[DFT (r2SCAN)] SnIn9Y2 [P4/mmm, tetragonal] (remark: elastically unstable): density = 7.28 g/cm3
[r2SCAN with HSE06 band edges] Y6TeO12 [R-3], Y vacancy (remark: further charges may be stable): number of unpaired electrons in the +1 charge state = 0.00, number of unpaired electrons in the 0 charge state = 1, number of unpaired electrons in the -2 charge state = 1, number of unpaired electrons in the -3 charge state = 0.00
[DFT (PBEsol)] Al2Lu6O [Fm-3m, cubic]: electronic DOS in a window of about ±0.2 eV centered on the Fermi energy = 0.773 states/eV per atom, VRH shear modulus G = 49.02 GPa, Young's modulus (Voigt–Reuss–Hill average) = 120.5 GPa, elastic tensor component C11 = 127.7 GPa, elastic tensor component C12 = 47.51 GPa, elastic tensor component C44 = 56.05 GPa
[DFT (r2SCAN)] Zn2CoY8 [Cm, monoclinic]: energy above hull (E_hull) = 112 meV atom⁻¹, cohesive energy = 3.75 eV per atom, density = 4.96 g/cm3
[vdW-DF3-opt2] Cu2LaCaSi2Ge2 [Amm2, orthorhombic], 1/1 SL (remark: doubtful: it includes the strain energy of another functional's geometry): heat of formation = -0.52 eV per atom
[DFT (r2SCAN)] Ga2AuCa5 [I4/mcm, tetragonal]: Drude plasma energy ħΩ_p = 2.37 eV, Fermi velocity vF (rms) = 3.04 ×10⁵ m/s, bulk resistivity × electron mean free path = 29.0 ×10⁻¹⁶ Ω m², minimum plasma frequency = 2.34 eV, ωp,max = 2.42 eV, product of resistivity and electron mean free path along the most favourable axis = 27.9 ×10⁻¹⁶ Ω m²
[DFT (PBEsol)] PtPd3Fe12 [Im-3m, cubic]: incompressibility = 194 GPa
[DFT (r2SCAN)] ScCm2NbO7 [Imma, orthorhombic]: main component Vzz of the EFG tensor at Sc = 4.74 ×10²¹ V/m², η of the EFG at Sc = 0.59, magnitude of e²qQ/h at the Sc site = 25.2 MHz, highest NQR transition frequency for Sc = 5.21 MHz, main component Vzz of the EFG tensor at Nb = 12.0 ×10²¹ V/m², η of the EFG at Nb = 0.32
[r2SCAN+rVV10] Ta3Bi2Se6 [P6_3/mcm, hexagonal]: magnitude of e²qQ/h at the Ta site = 929 MHz, highest NQR transition frequency for Ta = 198 MHz
[hybrid DFT (HSE06)] alpha-Al2O3, C-for-Al substitution paired with a C-for-O substitution (remark: a level of C_Al–C_O may be missing): Eb (positive = bound) for EF = Ev + Eg/2 = 4.70 eV, Eb (positive = bound) for neutral pair from neutral constituents = 5.16 eV
[hybrid DFT (HSE06)] C13H11NNiO6 [P-1, triclinic]: theoretical minimum direct band gap = 4.12 eV
[r2SCAN+U shifted to the HSE06 gap] V4CrFe3O16 [C2, monoclinic]: direct absorption edge (α = 1 μm⁻¹) = 3.26 eV, theoretical absorption threshold measured from the band-gap energy = 0.03 eV, direct absorption edge (α = 10 μm⁻¹) = 3.86 eV, coefficient of direct absorption for 589 nm light = 0.00 per μm, η_max of an ideal 0.5 μm thick solar cell (direct transitions only) = 2.5 %
[r2SCAN+rVV10] V2CrS6 [P2/c, monoclinic]: me* = 1.60 m₀
[r2SCAN+rVV10 with HSE06 band edges] KNbO3(100) contacted by ThSe(100) (remark: this method failed a lab check: a barrier's change between two metals on one substrate): electron injection barrier = -0.00695 eV, hole injection barrier = 3.30 eV
[AFQMC] ordered InTe0.5S0.5 [P1, triclinic]: cohesive energy = 3.142 eV per atom
[PBEsol with spin–orbit coupling] CsCl-type YTl [Pm-3m]: energy of the highest-frequency phonon mode = 20 meV
[r2SCAN+rVV10] BaS2 [Immm, orthorhombic] (remark: without LO-TO splitting): ω_max(Γ) = 485 cm⁻¹; vs lab value: BaS2 (C2/c): highest zone-centre phonon = 474 cm⁻¹ (nanostructure, Raman)
[r2SCAN+rVV10] Sb2TeSe2(0001)/BaB2O4(11-20) interface: interface separation energy = 0.33 J/m2, closest atomic contact across the interface = 2.66 angstrom
[DFT (r2SCAN)] Ti6TaRu7 [R-3], (11-20) surface: surface energy σ = 2.88 J/m2
[DFT (r2SCAN)] Sn2Al3CoZr3 [P-62m, hexagonal]: Drude plasma energy ħΩ_p = 2.63 eV, Fermi velocity vF (rms) = 3.76 ×10⁵ m/s, bulk resistivity × electron mean free path = 28.3 ×10⁻¹⁶ Ω m², minimum plasma frequency = 2.53 eV, ωp,max = 2.69 eV, product of resistivity and electron mean free path along the most favourable axis = 27.6 ×10⁻¹⁶ Ω m²
[DFT (r2SCAN)] Sr2Ca5Sn3N2 [Cmmm]: Fermi-level density of states = 0.086 per eV per atom
[r2SCAN+U] CsNiAsF6 [C2]: effective mass of holes normal to the (100) plane = 4.4 m₀, hole effective mass along b = 17 m₀, effective mass of holes in the c direction = 35 m₀
[HSE06 with spin–orbit coupling] ordered Mg0.5Cd0.5Te0.5Se0.5 [I2_12_12_1, orthorhombic], valence-band holes: Seebeck coefficient at room temperature and a carrier concentration of 1e+18 cm⁻³ = 437 μV/K, Seebeck coefficient at room temperature and a carrier concentration of 1e+19 cm⁻³ = 254 μV/K, Seebeck coefficient at room temperature and a carrier concentration of 1e+20 cm⁻³ = 131 μV/K, Seebeck coefficient at room temperature and a carrier concentration of 1e+21 cm⁻³ = 61 μV/K
[r2SCAN, from the optical spectrum] HfCoGa2 [I4mm]: plasma frequency ωp of the free electrons = 1.26 eV